Computed values

DFT-HSE06 gives orthorhombic Ru7Ir in Cmm2, no. 35 a calculated band gap of 0.0 eV. HSE06+D3(BJ) gives trigonal Sb2Se3 in P-3m1, no. 164 a calculated band gap of 0.2 eV. Measurements on Sb2Se3 (orthorhombic, Pnma) find a band gap of 1.2 eV. DFT (LDA) gives monoclinic ScVO4 in P2/c, no. 13 (under an applied pressure of 12 GPa) a calculated band gap of 1.8 eV. When ScVO4 (I41/amd) at ambient pressure is measured, the optical gap is 3.49 eV (77 K, lowest band of the luminescence excitation spectrum). DFT-HSE06 predicts that gamma-Si3N4 (at the r2SCAN geometry) has a calculated band gap of 4.8 eV. Experimentally, it has a band gap of 4.8 eV (c (cubic)). DFT-PBEsol predicts that orthorhombic Hf5ZrAl2C2 in Amm2, no. 38 has a calculated band gap of 0.0 eV. DFT-PBEsol gives TiGaSi in Cmcm (at 3 GPa) a calculated band gap of 0.0 eV. evGW@r2SCAN predicts that HfO2 in Pa-3 has a calculated band gap of 6.1 eV. Experiment gives HfO2 (phase not stated) a band gap of 5.8 eV (approximate value). DFT-HSE06 predicts that YSbSe3 in P21/m has a calculated band gap of 1.3 eV. DFT-r2SCAN predicts that hexagonal LiPdGa in P-62m, no. 189 has a calculated band gap of 0.0 eV. DFT-HSE06 gives monoclinic Ag2InF6 in P2_1/c, no. 14 a calculated band gap of 0.0 eV. DFT-HSE06 gives YScIn2O6 in R3 a calculated band gap of 4.3 eV. DFT-PBEsol gives cubic BaTaO3 in Pm-3m, no. 221 (constrained to the BaScO3 lattice) a calculated band gap of 0.0 eV. DFT-HSE06 predicts that tetragonal MgZn2S3 in I-4m2, no. 119 (under +1.5% shear between [001] and [110]) has a calculated band gap of 3.6 eV. BLYP gives hexagonal Co4PtNi in P6/mmm, no. 191 a calculated band gap of 0.0 eV. DFT-HSE06 gives SrB2C2 in I4/mcm a calculated band gap of 0.9 eV. r2SCAN+rVV10 predicts that Ti3GeO8 in Cmmm has a calculated band gap of 1.9 eV. HSE12s predicts that monoclinic TiVMoTe6 in Cm, no. 8 has a calculated band gap of 0.0 eV. DFT-HSE06 gives monoclinic Ca5InGe9O24 in Cm, no. 8 a calculated band gap of 1.6 eV. vdW-DF-cx predicts that Hg2SnGeAs3P in P1 has a calculated band gap of 0.0 eV. HSE03 predicts that rhombohedral In2B2Al3As7 in R3m, no. 160 has a calculated band gap of 0.0 eV. DFT-HSE06 gives orthorhombic Bi2Sn3Se6 in Cmcm, no. 63 a calculated band gap of 0.4 eV. DFT-HSE06 predicts that tetragonal Rh2PdPt3 in P4/mmm, no. 123 has a calculated band gap of 0.0 eV. DFT-HSE06 predicts that FrHCl6 in C2/m has a calculated band gap of 3.8 eV. GW (G0W0@r2SCAN) gives monoclinic InSbS in C2/m, no. 12 a calculated band gap of 1.6 eV.